Computed values

Within an optimally tuned hybrid with spin-orbit coupling, Sn2K3O3Br (P-3m1) is found to have a computed energy band gap of 4.1 eV.
C15 Ir2Sc was studied in DFT (r2SCAN), where its density ρ equals 14.32 g cm⁻³, its cohesive energy Ec equals 6.90 eV atom⁻¹ and its total density of states (TDOS) at EF equals 0.61 per eV per atom.
Cu2TaTi (P-6m2) was studied in DFT (PBE), where its volume equals 15 Å³ per atom.
Within DFT (PBE), InAg2 (R-3m) is found to have a computed energy band gap of 0.0 eV.
Na3MgP (P4/nmm) was studied in r2SCAN+rVV10, where its magnetic moment per atom equals 0.0 μB/atom.
vanadium(III) oxyfluoride (Pna2_1) was studied in r2SCAN+rVV10, where its volume equals 11 Å³ per atom.
Measurements on Ir (Fm-3m) find a volume of 14.15 Å³/atom (diffraction). fcc Ir (Fm-3m) was studied in DFT (r2SCAN), where its volume equals 14 Å³ per atom.
C14 Laves phase Au2K was studied in linear response in PBEsol, where its λep equals 0.31.
Within a symmetry test for polarity (on r2SCAN+rVV10's structure), NbI4Br (Pmmn) is found to have a theoretical polarization switching field of 0.0 MV/cm.
LiZnP (F-43m) (carriers: holes) was studied in a thermal average over PBEsol's bands (fitted to HSE06's, with spin-orbit coupling), where its hole transport effective mass m*σ from HSE06 bands equals 0.443 m₀.
PbZnLi2 (F-43m) was studied in DFT (r2SCAN), where its volume equals 18 Å³ per atom.
Measurements on BaFeO3 (Pm-3m) find a saturation moment per atom of 0.7 μB (cubic perovskite, powder, in a saturating field, magnetisation). cubic BaFeO3 (Pm-3m) was studied in r2SCAN+U+rVV10, where its largest atomic magnetic moment equals 3.58 μ_B, its net magnetization equals 0.76 T, its abs(P(EF)) equals 77 % and its energy advantage of parallel spin alignment over the best alternative arrangement equals 29 meV per magnetic atom.
Measurements on SrTi(PO4)2 (C2/c) find a density of 3.492 g/cm³ (single crystal, 298 K, X-ray density, single-crystal X-ray diffraction). Within DFT (r2SCAN), SrTi(PO4)2 (C2/c) is found to have a density ρ of 3.47 g cm⁻³, a ΔE vs. competing phases of -11 meV atom⁻¹ and a cohesive energy Ec of 5.95 eV atom⁻¹.
Within DFT (r2SCAN), a (112)-oriented Zn2Mn6N surface (I4/mmm) is found to have a specific surface energy of 1.7 J m-2.
As measured, ZnO (P63mc) at ambient pressure has a band gap of 3.37 eV (powder, 10 K, photoluminescence). wurtzite ZnO (P63mc) (at 12 GPa) was studied in DFT-LDA, where its computed direct band gap equals 0.857 eV.
A nanosheet of tin monoxide (Pmn2_1) (thickness of 2 layers) was studied in CHGNet 0.3.0+D3(BJ) (machine-learned potential), where its energy of cleavage equals 0.3 J m-2.